GaAlSb2 [P-4m2] by PBE+D3 -> mean atomic volume 29.9 Å³ per atom
hafnium tantalum titanium nitride (HfTaTi2N4) [No. 119] by DFT (PBE) -> E_f -1.53 eV/atom
chromium niobium fluoride (CrNbF6) [No. 87] by r2SCAN+U -> net spin moment 0.62 μB/atom
Ta2AsP [No. 187] by r2SCAN meta-GGA -> lowest zone-center optical phonon frequency (negative if imaginary) 153.1 cm⁻¹
vanadium cobalt boride (VCoB3) [No. 63] by r2SCAN meta-GGA -> crystal density 6.14 g cm⁻³, energy relative to the most stable decomposition products -4 meV per atom, cohesion energy 6.17 eV/atom, DOS at the Fermi level 0.34 per eV per atom
delafossite copper gallium oxide [No. 166] by HSE06 hybrid DFT -> calculated electronic band gap 2.50 eV; vs observed: band gap = 2.55 eV (powder, optical absorption)
Np2Pd2In intermetallic [No. 127] by r2SCAN meta-GGA -> crystal density 11.53 g cm⁻³, energy relative to the most stable decomposition products -109 meV per atom, cohesion energy 4.55 eV/atom, DOS at the Fermi level 0.54 per eV per atom
hydrogen iodide [No. 81] by r2SCAN+D4 -> mean atomic volume 30.0 Å³ per atom; vs observed: HI (C2/c): volume = 28.91 Å³/atom (diffraction)
CsThBrCl3F [No. 62] by r2SCAN+rVV10 -> calculated direct gap Eg^dir 4.53 eV
Mg2Co2O(OH)7 [No. 6] by r2SCAN meta-GGA -> mean atomic volume 7.7 Å³ per atom
CoCl2·2H2O [No. 12] by r2SCAN meta-GGA -> crystal density 2.66 g cm⁻³, energy relative to the most stable decomposition products 26 meV per atom, cohesion energy 3.51 eV/atom; vs observed: CoCl2(H2O)2 (monoclinic, C2/m): density = 2.477 g/cm³
magnesium germanium nitride [No. 156], (0001)-plane biaxial strain: +0.75% by AM05 -> strain energy per atom 1.163 meV per atom, average in-plane normal stress (+ tensile, − compressive) 2.017 GPa